When YAuS$_{2}$ (P6$_{3}$/mmc) is calculated with r²SCAN+rVV10 (remark: has imaginary modes; without LO-TO splitting), the top zone-centre optical mode is 409 cm⁻¹. When TlAlSiO$_{4}$ (Pnma) is calculated with r²SCAN with spin–orbit coupling, the SOC-induced valence-band spin splitting is 0.00 meV, the VB spin-splitting coefficient α is 0.00 eV Å, the conduction-band spin splitting is 0.00 meV and the conduction band spin splitting parameter α$_{c}$ is 0.00 eV Å. When Ca$_{2}$Pt$_{3}$AgAl$_{4}$ (P$\bar{4}$m2) is calculated with r2SCAN meta-GGA, the ⟨q$_{Bader}$⟩(Ca) is 1.45 e, the ⟨q$_{Bader}$⟩(Pt) is -2.94 e, the ⟨q$_{Bader}$⟩(Ag) is -1.07 e and the ⟨q$_{Bader}$⟩(Al) is 1.75 e. We ran r²SCAN+rVV10 on SrC$_{18}$ (P$\bar{6}$2m) and found that its 2p orbital population per C atom (occupied states) is 2.9 and its normalized first moment of the occupied C 2p projected density of states about E$_{F}$ is -7.75 eV. When BaCoInO$_{4}$ (P2$_{1}$/m) is calculated with r²SCAN+U, the formation energy from the elements is -1.95 eV/atom. When Ga3NAs2 (P3m1) (at 1.5 GPa) is calculated with r2SCAN meta-GGA, the volume per atom is 18.5 Å³/atom. We ran r²SCAN+rVV10 on Na3Ca2PaSe6 (C2/m) and found that its calculated direct band gap is 2.01 eV and its bandgap calculated with spin–orbit coupling (SOC) is 1.85 eV. We ran r²SCAN+U on Sr$_{16}$Ti$_{8}$O$_{31}$ (P$\bar{1}$) and found that its volume per atom is 13.9 Å³/atom. We ran WC on RbAuSeS (Pmc2$_{1}$) and found that its average electron effective mass is 0.67 m_0. We ran r2SCAN meta-GGA on MgTiPt$_{6}$ (P4/mmm) and found that its rigidity modulus is 104 GPa, its Young's modulus E is 271 GPa, its ν is 0.30, its density is 17.1 g/cm^3, its bulk modulus is 231 GPa and its elastic anisotropy index Aᵁ is 0.27. When MgInAlO$_{4}$ (R3m) is calculated with DFT (PBEsol), the isotropically averaged refractive index n(λ → ∞) is 1.908 and the birefringence Δn (n$_{e}$ − n$_{o}$) is -0.090. As measured, Ba2YTaO6 (Fm-3m) has a band gap of 4.6 eV (powder, diffuse reflectance). When double perovskite Ba$_{2}$YTaO$_{6}$ (Fm$\bar{3}$m) is calculated with GW (G₀W₀@r²SCAN), the calculated direct band gap is 5.53 eV, the Z(VBM) is 0.76, the spectral weight of the quasiparticle peak at the CBM is 0.83, the bandgap calculated with spin–orbit coupling (SOC) is 5.45 eV and the calculated spin-orbit-corrected direct band-gap energy is 5.45 eV. We ran the RPA on the volume (on r²SCAN's orbitals) on Ga$_{2}$GeO$_{5}$ (Pnnm) and found that its V$_{0}$ (RPA) is 12.26 Å³/atom. When β-Co2As2O7 (C2/m) (at 5 GPa) is calculated with PBEsol+DMFT, the long-time d-shell moment in the paramagnet (maximum over sites) is 2.901 Bohr magnetons and the maximum short-time (τ = 0) d-shell moment is 2.921 Bohr magnetons. We ran r²SCAN+rVV10 on P-43m Cu3NbS4(100) on P4/nmm BiOBr(001) and found that its shortest nearest-neighbour distance across the interface is 2.46 Å. We ran r²SCAN+U on Li$_{4}$CrAsO$_{6}$ (C2) and found that its valence-band separation E$_{v1}$ − E$_{v2}$ within the VBM spin channel is 0.05 eV. When amorphous TiGaGeSiO$_{x}$ (Ti:Ga:Ge:Si = 30:29:21:20) is calculated with r²SCAN+rVV10 (remark: a learned potential made the glass), the density is 3.74 g/cm^3. We ran r²SCAN+D4 on a two-dimensional structure of LuOBr (bilayer, 180° twist, Br on top of O) and found that its interlayer binding energy E$_{b}$ of the two sheets is 0.172 J m-2. When Zn2OSe (I-42d) is calculated with perturbation theory (r²SCAN), the electronic relative permittivity ε$_{el}$ provided to AMSET is 6.1. When PbWO$_{3}$(SeO$_{3}$) (P$\bar{1}$) is calculated with r2SCAN meta-GGA, the ΔE$_{hull}$ is 0.0 meV/atom, the cohesive energy is 5.04 eV/atom, the density is 7.06 g/cm^3 and the formation energy with SOC is -1.617 eV/atom. We ran r²SCAN+rVV10 on I4$_{1}$md tantalum arsenide (101) on top of F$\bar{4}$3m indium antimonide (110) (remark: this method failed a lab check: work of separation) and found that its work per unit area to separate the interface into two free surfaces is 1.52 J m-2. We ran r2SCAN meta-GGA on La$_{12}$Ni$_{6}$Te (Im$\bar{3}$) and found that its 5s orbital population per Te atom (occupied states) is 1.7, its normalized first moment of the occupied Te 5s projected density of states about E$_{F}$ is -12.04 eV, its 5p orbital population per Te atom (occupied states) is 4.5 and its normalized first moment of the occupied Te 5p projected density of states about E$_{F}$ is -3.86 eV. We ran r²SCAN+U on Rb$_{2}$MgPu$_{3}$O$_{12}$ (P$\bar{1}$) and found that its calculated bandgap is 1.35 eV. When TaSiCSn (R3m) is calculated with HSE06 hybrid DFT, the volume per atom is 17.2 Å³/atom. When LaPdPO (P4/nmm) is calculated with r2SCAN meta-GGA, the spectral width of the indefinite-permittivity range is 1.29 eV and the mean ε2 over 800–2500 nm (interband only, no Drude term) is 2.7. When Ba$_{2}$Pt$_{3}$AuGa$_{4}$ (P$\bar{4}$m2) is calculated with r2SCAN meta-GGA, the 4s orbital population per Ga atom (occupied states) is 1.4, the normalized first moment of the occupied Ga 4s projected density of states about E$_{F}$ is -6.33 eV, the 4p orbital population per Ga atom (occupied states) is 2.2 and the normalized first moment of the occupied Ga 4p projected density of states about E$_{F}$ is -3.21 eV. When electrons in HgCd2Te2Se (Cmc21) is calculated with r²SCAN with spin–orbit coupling (remark: The undoped crystal's own electrons and holes change the coefficient by 10 μV/K or more up to 10¹⁸ per cm³ at 900 K, and the second set's often at heavier doping and lower temperature too. Those values hang on the gap, and on giving electrons and holes the same relaxation time. r2SCAN usually makes a gap too narrow. HSE06 gives these bands a gap of 0.78 eV), the S (600 K, doping 1e+18 cm⁻³) is -232 μV/K and the S (600 K, doping 1e+19 cm⁻³) is -94 μV/K. We ran r2SCAN meta-GGA on BiSnTaO$_{6}$ (P$\bar{3}$1c) and found that its minimum tantalum–oxygen bond distance d$_{min}$ is 1.99 Å, its minimum tin–oxygen bond distance d$_{min}$ is 2.06 Å and its minimum bismuth–oxygen bond distance d$_{min}$ is 2.40 Å. We ran r2SCAN meta-GGA on LaInIrO$_{6}$ (P$\bar{3}$1c) and found that its principal component of the electric field gradient at the lanthanum site is -3.04 ×10²¹ V/m², its lanthanum electric field gradient (EFG) asymmetry parameter is 0.17, its magnitude of the La quadrupole coupling constant is 15.1 MHz, its maximum lanthanum nuclear quadrupole resonance (NQR) frequency is 3.23 MHz, its principal component of the electric field gradient at the indium site is 6.08 ×10²¹ V/m² and its indium electric field gradient (EFG) asymmetry parameter is 0.05. We ran HSE06 hybrid DFT on Ra$_{2}$H$_{2}$S (P$\bar{3}$m1) and found that its calculated bandgap is 3.30 eV. We ran r2SCAN meta-GGA on FeNi$_{5}$Al$_{4}$ (P4/mmm) and found that its interband contribution to ε$_{2}$ at 3 eV is 13 and its interband contribution to ε$_{2}$ at 5 eV is 8.5. We ran r2SCAN meta-GGA on Zr$_{4}$RuPd (P4/mmm) and found that its density is 8.116 g/cm^3, its mean NN distance is 2.865 Å, its a-axis lattice constant is 3.298 Å, its unit cell dimension c is 10.77 Å and its mean distance d$_{avg}$ of the 8 nearest atoms from the Ru site is 2.836 Å.